DFT results

GaCr5S8 (space group Cm) / HSE06 / calculated band gap Eg 2.0 eV
M'-yttrium orthotantalate, +4.5% shear strain between [010] and [100] / sX-LDA / calculated band gap Eg 5.4 eV; vs lab value: YTaO4 (P2/c): optical gap 5.1 eV (at an unstated temperature, from absorption and luminescence, on a powder)
strontium vanadate fluorapatite (Sr5V3O12F) / HSE06 / calculated band gap Eg 5.7 eV
GaCu2TlS4 (space group I-42m, #121) / HSE06 / calculated band gap Eg 0.6 eV
iron monoaluminide (space group P21/m, #11) / r2SCAN / calculated band gap Eg 0.0 eV; vs lab value: FeAl (Pm-3m): band gap 0 eV (metallic, no gap)
Ti2NiTe4 (space group C2/m, #12) / PBEsol / calculated band gap Eg 0.0 eV
V2ZrScSb2 (space group I4mm, #107) / r2SCAN / calculated band gap Eg 0.0 eV
Li4NCl (space group R-3m, #166) / GLLB-SC / calculated band gap Eg 4.2 eV
Bi3Mn2 (space group R-3c, #167), (0001) surface plane, 8.7 Å film / PBEsol / calculated band gap Eg 0.0 eV
Zr3TiC2Sn2 (space group P3m1, #156), +2.4% uniaxial strain along [11-20] / HSE06 / calculated band gap Eg 0.0 eV
TlPO4 (space group I41/amd) / HSE06 / calculated band gap Eg 3.0 eV
SnPbSe2 (space group P4/mmm, #123) / HSE06 / calculated band gap Eg 0.0 eV